compound; symmetry; theory; result; expt.
rock salt ZrN; -; PET-OMat-S (machine-learned potential); "Hill shear modulus 128.9 GPa; Young's modulus E in the Hill approximation 327.7 GPa; VRH Poisson's ratio 0.272; longitudinal wave speed cL in a polycrystal 7.554 km/s; polycrystalline shear wave velocity 4.231 km/s; Debye temperature from elastic constants 610.1 K"; shear modulus 159 GPa (NaCl type), Young's modulus 510 GPa (fcc), Poisson's ratio 0.25, Debye temperature 515 K (calorimetric, heat capacity)
GaAl4N2P3; I-4m2, #119; PET-OMat-S (machine-learned potential); "Hill shear modulus 57.99 GPa; Young's modulus E in the Hill approximation 147.3 GPa; second-order elastic constant C11 197.3 GPa; second-order elastic constant C12 51.47 GPa; second-order elastic constant C13 85.49 GPa; second-order elastic constant C33 129.8 GPa"; -
ScPd5Sb; P4/mmm, #123; SevenNet-l3i5 (machine-learned potential); "Hill shear modulus 38.91 GPa; Young's modulus E in the Hill approximation 106.1 GPa; second-order elastic constant C11 167.4 GPa; second-order elastic constant C12 105.1 GPa; second-order elastic constant C13 115.9 GPa; second-order elastic constant C33 162.1 GPa"; -
TiTaRe3; Fmm2; MACE-MPA-0 (machine-learned potential); "Hill shear modulus 93.44 GPa; Young's modulus E in the Hill approximation 253.8 GPa; VRH Poisson's ratio 0.358; longitudinal wave speed cL in a polycrystal 5.031 km/s; polycrystalline shear wave velocity 2.364 km/s; Debye temperature from elastic constants 316.8 K"; -
CoAg6Al; P4/mmm, #123; EAM (force field); "Hill shear modulus 38.16 GPa; Young's modulus E in the Hill approximation 102.8 GPa; highest Γ-point phonon frequency of the simulation cell 249.9 1/cm; VRH Poisson's ratio 0.347; longitudinal wave speed cL in a polycrystal 4.171 km/s; polycrystalline shear wave velocity 2.017 km/s"; -
SiC; I212121, #24; r²SCAN; "Hill shear modulus 139.1 GPa; Young's modulus E in the Hill approximation 335.3 GPa; VRH Poisson's ratio 0.206; theoretical Vickers hardness (Hv, empirical model) 21.00 GPa; longitudinal wave speed cL in a polycrystal 11.13 km/s; polycrystalline shear wave velocity 6.773 km/s"; "SiC (4H, P63mc): Poisson's ratio 0.14 (single crystal, 298 K); SiC (P63mc): longitudinal speed of sound 12.03 km/s (ceramic, pressureless sintered Regular Hexoloy, residual porosity, density 3.152 g/cm3, ultrasonic), transverse speed of sound 7.62 km/s (ceramic, pressureless sintered Regular Hexoloy, residual porosity, density 3.152 g/cm3, ultrasonic); SiC (phase not stated): shear modulus 190 GPa (ceramic), Young's modulus 430 GPa, Knoop hardness 2500 kgf/mm² (100 g load, average)"
Ni6Co8AlRu; I4/mmm, #139; PET-OMat-S (machine-learned potential); "Hill shear modulus 90.77 GPa; Young's modulus E in the Hill approximation 232.2 GPa; highest Γ-point phonon frequency of the simulation cell 332.6 1/cm; VRH Poisson's ratio 0.279; longitudinal wave speed cL in a polycrystal 5.778 km/s; polycrystalline shear wave velocity 3.200 km/s"; -
Sr3SeO6; R-3; PET-OMat-S+D3(BJ) (machine-learned potential); "Hill shear modulus 36.22 GPa; Young's modulus E in the Hill approximation 97.77 GPa; second-order elastic constant C11 180.7 GPa; second-order elastic constant C12 81.74 GPa; second-order elastic constant C13 68.52 GPa; second-order elastic constant C33 178.5 GPa"; -